Calculated properties

PET-MAD, harmonic, at constant volume, on a structure that the potential relaxed and DFT didn't predicts that tetragonal LuPt₂Ga₂ in I4/mmm has a lattice specific heat C_v at 298 K (harmonic phonons, ML potential) of 120.5 J/(mol K).
PBEsol, quasi-harmonic to first order, at constant pressure, with the electrons' part, if any gives hexagonal Sc₂Al in P6₃/mmc a PBEsol specific heat at constant pressure at 300 K of 72.9 J/(mol K).
PET-OMAD-S (machine-learned potential) predicts that AlB2-type TiB₂ (P = 5 GPa) has a S at 298.15 K of 26.799 J/(mol K). Measurements on TiB2 (AlB2 type, P6/mmm) at ambient pressure find a standard entropy of 28.49 J/(mol K) (298 K).
DFT-LDA gives B1 PbTe a coefficient of linear expansion at 300 K averaged over the three principal axes of 16.81 ppm/K, a C_p(300 K) of 50.82 J/(mol K) and a S at 298.15 K of 107.34 J/(mol K). Experimentally, PbTe (Fm-3m) has a linear thermal expansion coefficient of 19.8 10⁻⁶/K (cubic, 300 K), a heat capacity of 50.7 J/(mol K) (NaCl type, 300 K) and a standard entropy of 110 J/(mol K) (298.15 K, evaluated compilation).
a learned potential, harmonic, on a structure that the potential relaxed and DFT didn't gives defect chalcopyrite CdAl2Se4 in I-4 an ω_upper/ω_lower of the lowest phonon gap (MLIP, 1 if none) of 1.46, a ZPE (MLIP) of 36.0 meV/atom and a MLIP vibrational entropy S_vib at 298 K of 234.5 J/(mol K).
PET-MAD, anharmonic (SCPH), at 300 K, on a structure that the potential relaxed and DFT didn't predicts that rhombohedral Ag₂Pb₃Se₄ in R-3m (temperature: 300) has an equilibrium volume at 300 K (SCPH, MLIP) of 27.48 Å^3/atom and a SCPH vibrational entropy S_vib at 300 K (MLIP) of 466.2 J/(mol K).
a learned potential, harmonic, at constant volume, on a structure that the potential relaxed and DFT didn't predicts that rhombohedral Rb₂CuC₃ in R3m has a lattice specific heat C_v at 298 K (harmonic phonons, ML potential) of 124.2 J/(mol K).
PET-OMAD-S (machine-learned potential) predicts that CsCl-type YCu has a coefficient of linear expansion at 300 K averaged over the three principal axes of 14.40 ppm/K, a Grüneisen parameter at 300 K of 1.554, a C_p(300 K) of 49.60 J/(mol K) and a S at 298.15 K of 85.08 J/(mol K).
PBEsol, harmonic gives tetragonal Sr₂TiNbO₅S in P4mm a ratio of upper to lower edge frequency of the lowest phonon band gap (PBEsol, 1 if no gap) of 1, a ZPE (PBEsol) of 54.9 meV/atom and a phonon entropy at 298 K calculated with the PBEsol functional of 229 J/(mol K).
PET-OMAD-S (machine-learned potential) predicts that tetragonal GaBP₂ in P-4m2 has a coefficient of linear expansion at 300 K averaged over the three principal axes of 4.578 ppm/K, a Grüneisen parameter at 300 K of 0.763, a C_p(300 K) of 77.00 J/(mol K) and a S at 298.15 K of 74.76 J/(mol K).
PET-OMAD-S (machine-learned potential) predicts that hexagonal TaB₂ has a wavenumber of the lowest-lying optical phonon at the Brillouin zone centre (negative if imaginary) of 388.9 cm⁻¹, a coefficient of linear expansion at 300 K averaged over the three principal axes of 8.436 ppm/K, a Grüneisen parameter at 300 K of 2.193, a C_p(300 K) of 51.12 J/(mol K) and a S at 298.15 K of 48.66 J/(mol K). In experiments on it, the linear thermal expansion coefficient is 8.2 10⁻⁶/K, the heat capacity is 11.5 cal/(mol K) and the standard entropy is 44.4 J/(mol K) (298 K).
PBEsol, harmonic, at constant volume predicts that cubic Ra₂Pt in Fm-3m has a constant-volume heat capacity at 298 K (PBEsol, harmonic approximation) of 74.4 J/(mol K).
DFT (PBE) gives rock-salt CsBr a coefficient of linear expansion at 300 K averaged over the three principal axes of 43.50 ppm/K, a Grüneisen parameter at 300 K of 1.667, a C_p(300 K) of 52.82 J/(mol K) and a S at 298.15 K of 120.52 J/(mol K). When CsBr (CsCl structure, Pm-3m) is measured, the Grüneisen parameter is 1.93 (298 K, thermal expansion data). When CsBr (Pm-3m) is measured, the heat capacity is 52.93 J/(mol K) (298 K) and the standard entropy is 117 J/(mol K) (298 K). When CsBr (cubic, Pm-3m) is measured, the linear thermal expansion coefficient is 48 10⁻⁶/K (single crystal).
a learned potential, quasi-harmonic to first order, at constant pressure, on a structure that the potential relaxed and DFT didn't gives cubic LiRh₂P in Fm-3m a heat capacity at constant pressure at 300 K by a learned potential of 87.6 J/(mol K).
DFT (PBE) gives cubic Ta₃Au in Fm-3m a coefficient of linear expansion at 300 K averaged over the three principal axes of 7.943 ppm/K, a Grüneisen parameter at 300 K of 2.047, a C_p(300 K) of 101.08 J/(mol K) and a S at 298.15 K of 169.96 J/(mol K).
DFT (PBEsol) predicts that cubic Zn₄TeSe₃ in P-43m has a coefficient of linear expansion at 300 K averaged over the three principal axes of 7.632 ppm/K, a Grüneisen parameter at 300 K of 0.838, a C_p(300 K) of 191.28 J/(mol K), a S at 298.15 K of 300.40 J/(mol K) and an extraordinary minus ordinary refractive index of 0.000.
PET-OMat, harmonic (on a structure that the potential relaxed and DFT didn't) predicts that monoclinic MnC₃S in C2/m (element: C) has an ω_upper/ω_lower of the lowest phonon gap (MLIP, 1 if none) of 1, a ZPE (MLIP) of 115.8 meV/atom, a MLIP vibrational entropy S_vib at 298 K of 86.5 J/(mol K), a lattice specific heat C_v at 298 K (harmonic phonons, ML potential) of 72.5 J/(mol K) and a MLIP-predicted mean carbon phonon frequency of 920 cm⁻¹.
DFT (PBEsol) predicts that Ge has a C_p(300 K) of 23.21 J/(mol K) and a S at 298.15 K of 32.49 J/(mol K). As measured, it has a heat capacity of 22.5 J/(mol K) (historical 1886 measurement) and a standard entropy of 31.1 J/(mol K) (298.15 K, evaluated compilation).
PBEsol, quasi-harmonic to first order, at constant pressure gives ThRu2SiC in Cmcm a PBEsol specific heat at constant pressure at 300 K of 108.5 J/(mol K).
PET-OMAD-S (machine-learned potential) gives ReSi in P213 a wavenumber of the lowest-lying optical phonon at the Brillouin zone centre (negative if imaginary) of 100.7 cm⁻¹, a coefficient of linear expansion at 300 K averaged over the three principal axes of 6.491 ppm/K, a Grüneisen parameter at 300 K of 1.750, a C_p(300 K) of 44.58 J/(mol K) and a S at 298.15 K of 55.00 J/(mol K).
PET-MAD, quasi-harmonic to first order, at constant pressure, on a structure that the potential relaxed and DFT didn't predicts that monoclinic PbLa₄I₅ in C2/m has a heat capacity at constant pressure at 300 K by a learned potential of 247 J/(mol K).
PET-OMAD-S (machine-learned potential) gives tetragonal Sc₂SbP in P4/mmm a coefficient of linear expansion at 300 K averaged over the three principal axes of 10.56 ppm/K, a Grüneisen parameter at 300 K of 1.507, a C_p(300 K) of 94.12 J/(mol K) and a S at 298.15 K of 124.00 J/(mol K).
DFT-LDA predicts that ε-TiH₂ (P = 12 GPa) has a wavenumber of the lowest-lying optical phonon at the Brillouin zone centre (negative if imaginary) of 1283 cm⁻¹, a coefficient of linear expansion at 300 K averaged over the three principal axes of 3.732 ppm/K, a Grüneisen parameter at 300 K of 1.016, a C_p(300 K) of 25.650 J/(mol K) and a S at 298.15 K of 24.669 J/(mol K). As measured, TiH2 (Fm-3m) at ambient pressure has a linear thermal expansion coefficient of 12.53 10⁻⁶/K (powder, 303 to 673 K, in-situ EXAFS). As measured, TiH2 (I4/mmm) at ambient pressure has a heat capacity of 30.3 J/(mol K) (298.15 K) and a standard entropy of 29.7 J/(mol K) (298.15 K).
PET-OMAD-S (machine-learned potential) predicts that cubic IrAsSe in P2₁3 has a wavenumber of the lowest-lying optical phonon at the Brillouin zone centre (negative if imaginary) of 112.1 cm⁻¹, a coefficient of linear expansion at 300 K averaged over the three principal axes of 6.677 ppm/K, a Grüneisen parameter at 300 K of 1.427, a C_p(300 K) of 69.90 J/(mol K) and a S at 298.15 K of 87.69 J/(mol K).